Simulation summary

- tetragonal Ca₂AlO₃Br (No. 129), site: Ca2: r²SCAN+U ΔSCF, scaled to measurement energy of the first 4f→5d absorption band of Ce³⁺ 3.42 eV, 5d-to-4f radiative transition energy of trivalent cerium 3.27 eV
- Ba2CdB6O12 (R-3): PBEsol ΔSCF, scaled to measurement energy of the first 4f→5d absorption band of Ce³⁺ 4.27 eV, 5d-to-4f radiative transition energy of trivalent cerium 4.04 eV